First-principles data

Within r²SCAN, apatite-type barium vanadate chloride is found to have a calculated energy band gap of 4.40 eV.
Within HSE06, Tl2PuGeTe4 (P2/m) is found to have a calculated energy band gap of 0.00 eV.
Within LDA (VWN), gamma-indium(II) selenide (R3m) (+3% shear strain between [1-100] and [0001]) is found to have a calculated energy band gap of 0.24 eV. In the lab, unstrained InSe (R3m) shows a band gap of 1.35 eV (at an unstated temperature, from exciton peaks in transmission).
Within HSE06, C4H10Bi (P2_1/c) is found to have a calculated energy band gap of 3.20 eV.